DFT results

| Compound | Symmetry | Method | Height of the empty 4f level above the Fermi level [eV] | Valence of the lanthanide in the Hubbard-I limit |
|---|---|---|---|---|
| Co2GaSm2 | #71 | the Hubbard-I limit (on PBEsol, with multiplets scaled to measurement) | 1.12 | 3 |